First-principles data

Task: estimate the r²SCAN result for Au3Ge2P4 in C2/c.
Answer: formation energy -0.14 eV/atom

Q: What does r2SCAN+U+rVV10 give for RbPbMn2Br8 in P-3?
A: The nearest neighbours (Mn–Br) is 2.44 Å, the nearest neighbours (Pb–Br) is 2.89 Å and the nearest neighbours (Rb–Br) is 3.86 Å.

Q: What does mBEEF give for W2V2S5Te3 in P3m1?
A: The density of states within about 0.4 eV of the Fermi level is 0.238 states/eV per atom, the spin polarisation near the Fermi level is 14.65 % and the largest spin moment on one atom is 1.293 μB.

Task: estimate the r2SCAN+rVV10 result for AuRb5Br4 in I4/mmm.
Answer: mean electron effective mass 0.53 m_e

Q: What does r2SCAN with HSE06 band edges give for a N vacancy in NH4CsF2 in Pnma (μ_i fixed by the host's decomposition phases)?
A: The formation energy with Fermi level at valence band top (charge +3) is -9.26 eV and the formation energy with Fermi level at valence band top (charge +1) is -1.74 eV.

Task: estimate the r2SCAN+U result for grattarolaite (Fe3O7P).
Answer: net magnetic moment 0.00 μB/atom

Q: What does r2SCAN+U give for CoCaF5 in C2/m?
A: The mean field temperature is 272 K, the Curie Weiss temperature is -285 K, the magnon bandwidth is 35 meV and the fastest magnon speed is 20 km/s.

Task: estimate the r²SCAN result for Bi2O2Te in I4/mmm (biaxial ε_∥ = +0.8%, (001) plane).
Answer: lattice constant a 4.020 Å, lattice constant c 12.71 Å, density 9.340 g/cm³, mean distance to the nearest neighbour 2.569 Å, shortest distance from O to its first shell of neighbours 2.348 Å and longest distance from O to its first shell of neighbours 2.348 Å
Measurements on unstrained Bi2O2Te (tetragonal layered, I4/mmm) find a = 3.98, c = 12.7 Å.